* U in Cmcm: MACE-MPA-0 (machine-learned potential) GH 81.33 GPa, aggregate Young's modulus Y (VRH) 218.8 GPa, ν_VRH 0.345, longitudinal acoustic velocity (polycrystalline average) 4.122 km/s, vt (polycrystal) 2.006 km/s, Debye temperature from elastic constants 249.1 K [observed: shear modulus = 84.4 GPa (single crystal, 300 K, isotropic average of measured single-crystal elastic constants), Young's modulus = 205 GPa (polycrystal, 298 K, γ-extruded), Poisson's ratio = 0.23 (polycrystal, 298 K, as cast), longitudinal speed of sound = 3.4 km/s (polycrystal, 293 K), transverse speed of sound = 1.93 km/s, Debye temperature = 248 K (calorimetric, low-temperature limit)]